{"compound": "tetragonal Ti₅Co₄Al", "space_group": "No. 123", "method": "PBEsol+DMFT", "electronic heat capacity coefficient γ [mJ/(mol K²)]": 52.75}
{"compound": "trigonal Co₄Pd₃Ni₃", "space_group": "No. 156", "method": "PBEsol+DMFT", "electronic heat capacity coefficient γ [mJ/(mol K²)]": 221.5}
{"compound": "orthorhombic LaRhGa₃", "space_group": "No. 42", "method": "PBEsol+DMFT", "electronic heat capacity coefficient γ [mJ/(mol K²)]": 7.425}
{"compound": "tetragonal TaW₃Mo₂", "space_group": "No. 123", "method": "PBEsol+DMFT", "electronic heat capacity coefficient γ [mJ/(mol K²)]": 6.588}
{"compound": "SnNi2S3", "space_group": "P-3m1", "method": "PBEsol+DMFT", "electronic heat capacity coefficient γ [mJ/(mol K²)]": 16.122}
{"compound": "tetragonal NiZrGeAs (100) surface", "space_group": "No. 129", "system": "5.6 Å film", "method": "PBEsol+DMFT", "electronic heat capacity coefficient γ [mJ/(mol K²)]": 10.120}
{"compound": "ε-niobium mononitride (NbN)", "space_group": "No. 194", "lab value": "NbN (phase not stated): Sommerfeld coefficient 2.6 mJ/(mol K²) (low-temperature specific heat)", "method": "PBEsol+DMFT", "electronic heat capacity coefficient γ [mJ/(mol K²)]": 3.630}
{"compound": "rhombohedral CoPdPt₂Se₆", "space_group": "No. 148", "method": "PBEsol+DMFT", "electronic heat capacity coefficient γ [mJ/(mol K²)]": 14.93}
{"compound": "orthorhombic RuWO₅", "space_group": "No. 38", "system": "+1.5% biaxial strain in the (100) plane, other dimensions held", "method": "PBEsol+DMFT", "electronic heat capacity coefficient γ [mJ/(mol K²)]": 5.922}
{"compound": "delafossite PdCoO₂", "system": "at 7.5 GPa", "lab value": "PdCoO2 (R-3m) at ambient pressure: Sommerfeld coefficient 1.28 mJ/(mol K²)", "method": "PBEsol+DMFT", "electronic heat capacity coefficient γ [mJ/(mol K²)]": 1.276}
{"compound": "cubic TiAg₂Al", "space_group": "No. 225", "system": "on the lattice of TiCu2Al", "method": "PBEsol+DMFT", "electronic heat capacity coefficient γ [mJ/(mol K²)]": 5.520}
{"compound": "V2Co2PtNi3", "space_group": "I4mm", "method": "PBEsol+DMFT", "electronic heat capacity coefficient γ [mJ/(mol K²)]": 97.20}
{"compound": "monoclinic TlNi₃O₆ (010) surface", "space_group": "No. 12", "system": "4.2 Å film", "method": "PBEsol+DMFT", "electronic heat capacity coefficient γ [mJ/(mol K²)]": 20.80}
{"compound": "LaMn3Ge2", "space_group": "P63/mmc", "system": "(10-10) surface, 7.0 Å film", "method": "PBEsol+DMFT", "electronic heat capacity coefficient γ [mJ/(mol K²)]": 45.510}
{"compound": "rhombohedral Au₂RuBr₆", "space_group": "No. 148", "system": "on the lattice of Ag2RuBr6", "method": "PBEsol+DMFT", "electronic heat capacity coefficient γ [mJ/(mol K²)]": 36.036}
{"compound": "trigonal V₂CS₂", "space_group": "No. 164", "system": "sheet, 2 layers", "method": "PBEsol+DMFT", "electronic heat capacity coefficient γ [mJ/(mol K²)]": 4.245}